* NaAg₂Np₃S₈ (R3m, no. 160): r²SCAN+rVV10 E_f -1.3 eV per atom
* Cs₄NiP₂S₈ (P-1, no. 2): r²SCAN+rVV10 E_f -1.0 eV per atom
* CdInPTe (R3m, no. 160): PET-OMAD-S (machine-learned potential) E_f -0.2 eV per atom
* zinc hexafluorostannate (ZnSnF₆) (R-3, no. 148): DFT (PBEsol) E_f -2.4 eV per atom
* Hf₅MnCo₄ (P4/mmm, no. 123): PET-OMat-S (machine-learned potential) E_f -0.4 eV per atom
* AuAg₄ (Immm, no. 71): r²SCAN+rVV10 E_f 0.0 eV per atom
* Sc2Au4ZnGa (R-3m): DFT (r2SCAN) E_f -0.6 eV per atom
* HfAgCu (P4/nmm): TPSS E_f 0.0 eV per atom
* NaScSe₂ (P3m1, no. 156): PET-OMat-S (machine-learned potential) E_f -1.5 eV per atom
* Ba₃W₂O₉ (R-3m, no. 166): DFT (r2SCAN) E_f -2.9 eV per atom
* Sc2Co (I4/mcm): BEEF-vdW E_f -0.2 eV per atom; vs expt.: formation enthalpy -80.09 kJ/mol, or -0.2767 eV/atom (powder, direct synthesis calorimetry)
* LaCu2 (P6/mmm), on the r2SCAN structure: RPA E_f -0.2 eV per atom